Computed values

1. gamma-ZrH: DFT (r2SCAN) cell volume per atom 13.1 Å³/atom; vs measured: volume 13.01 Å³/atom (diffraction)